GaAl$_2$N$_3$ (space group Cm) by r2SCAN -> calculated minimum vertical gap between the valence and conduction bands 3.88 eV; vs lab value: GaAl2N3 (alloy, P63mc): band gap 4.87 eV (film, optical transmittance and reflectance)